DFT results

Crystal	Space group	Case	Method	Remark	Result	expt.
glassy Al23.5Hf6Zr6Si1.9O62.8	-	-	r2SCAN+rVV10	a learned potential made the glass	vibrational entropy S<sub>vib</sub> at 300 K 1.84 k_B per atom; zero-point vibrational energy 83.9 meV/atom	-
Pd6PtBi	P4/mmm	-	r2SCAN	-	formation energy relative to the convex hull 21 meV/atom; cohesion energy 4.21 eV per atom; density of states at the Fermi energy 0.94 per eV per atom; unrenormalized Sommerfeld coefficient γ<sub>0</sub> 17.76 mJ/(mol K²); ρ 13.51 g/cc; E<sub>form</sub> (SOC) -0.106 eV per atom	-
Ni<sub>3</sub>AlGe	P-1	-	r2SCAN	-	formation energy relative to the convex hull 83 meV/atom; cohesion energy 4.63 eV per atom; density of states at the Fermi energy 0.32 per eV per atom; unrenormalized Sommerfeld coefficient γ<sub>0</sub> 3.80 mJ/(mol K²); ρ 7.84 g/cc	-
CaZn<sub>4</sub>Sn<sub>3</sub>	P4/mmm	-	r2SCAN	-	formation energy relative to the convex hull 138 meV/atom; cohesion energy 2.33 eV per atom; density of states at the Fermi energy 0.30 per eV per atom; unrenormalized Sommerfeld coefficient γ<sub>0</sub> 5.76 mJ/(mol K²); ρ 5.96 g/cc; E<sub>form</sub> (SOC) -0.114 eV per atom	-
TiMn6Al5	Immm	-	r2SCAN	-	formation energy relative to the convex hull 17 meV/atom; cohesion energy 3.81 eV per atom; density of states at the Fermi energy 0.47 per eV per atom; unrenormalized Sommerfeld coefficient γ<sub>0</sub> 13.4 mJ/(mol K²); ρ 4.98 g/cc	-
Y<sub>4</sub>N<sub>3</sub>	Pm-3m	-	r2SCAN	-	formation energy relative to the convex hull 94 meV/atom; cohesion energy 5.99 eV per atom; density of states at the Fermi energy 0.36 per eV per atom; unrenormalized Sommerfeld coefficient γ<sub>0</sub> 5.95 mJ/(mol K²); ρ 5.62 g/cc	-
Ba<sub>5</sub>CmO<sub>6</sub>	C2/m	-	r2SCAN	-	formation energy relative to the convex hull 15 meV/atom; cohesion energy 5.38 eV per atom; density of states at the Fermi energy 0.18 per eV per atom; unrenormalized Sommerfeld coefficient γ<sub>0</sub> 0.51 ×10⁻⁴ k_B/K per atom; ρ 7.14 g/cc; total moment μ<sub>tot</sub> 0.00 μB per formula unit	-
Pd<sub>6</sub>Ag<sub>3</sub>Ga	P2<sub>1</sub>/m	-	r2SCAN	-	formation energy relative to the convex hull 16 meV/atom; cohesion energy 3.84 eV per atom; density of states at the Fermi energy 0.44 per eV per atom; unrenormalized Sommerfeld coefficient γ<sub>0</sub> 10.4 mJ/(mol K²); ρ 11.03 g/cc	-
TiSi2	P6422	-	PBEsol+DMFT	-	Sommerfeld coefficient γ 3.237 mJ/(mol K²)	TiSi2 (Fddd): Sommerfeld coefficient = 3.36 mJ/(mol K²) (from 1.6 to 22 K, from the heat capacity, on a single crystal)
Pd<sub>3</sub>NiSn<sub>2</sub>Sb<sub>6</sub>	R-3	+0.5% (10-10) biaxial strain	PBEsol+DMFT	-	Sommerfeld coefficient γ 8.36 mJ/(mol K²)	-
LaYCoIn	Cmc2<sub>1</sub>	-	PBEsol+DMFT	-	Sommerfeld coefficient γ 7.204 mJ/(mol K²)	-
Sc2Al2Ge2C	I4/mmm	-	r2SCAN	-	formation energy relative to the convex hull 36 meV/atom; cohesion energy 4.95 eV per atom; density of states at the Fermi energy 0.10 per eV per atom; unrenormalized Sommerfeld coefficient γ<sub>0</sub> 1.54 mJ/(mol K²); ρ 4.43 g/cc	-
Ga2SiF6	Pnnm	-	r2SCAN	-	phonon entropy at 50 K 47.7 J/(mol K); phonon entropy at 100 K 104.4 J/(mol K); phonon entropy at 200 K 190.8 J/(mol K); phonon entropy at 298 K 257.4 J/(mol K); phonon entropy at 600 K 396.0 J/(mol K); phonon entropy at 1000 K 505.8 J/(mol K)	-
CoNi<sub>6</sub>Zn	P4/mmm	-	r2SCAN	-	formation energy relative to the convex hull 5 meV/atom; cohesion energy 4.33 eV per atom; density of states at the Fermi energy 0.69 per eV per atom; unrenormalized Sommerfeld coefficient γ<sub>0</sub> 12.96 mJ/(mol K²); ρ 9.16 g/cc	-
amorphous Co<sub>73</sub>P<sub>6</sub>Si<sub>9</sub>Ta<sub>12</sub>	-	-	r2SCAN	a learned potential made the glass; some cells are partly ordered	vibrational entropy S<sub>vib</sub> at 300 K 3.54 k_B per atom; zero-point vibrational energy 38.5 meV/atom	-
MgIn<sub>5</sub>Te<sub>8</sub>	C2	-	r2SCAN+rVV10	-	formation energy relative to the convex hull 49 meV/atom; cohesion energy 2.97 eV per atom; density of states at the Fermi energy 0.28 per eV per atom; unrenormalized Sommerfeld coefficient γ<sub>0</sub> 9.2 mJ/(mol K²); ρ 5.34 g/cc; E<sub>form</sub> (SOC) -0.463 eV per atom	-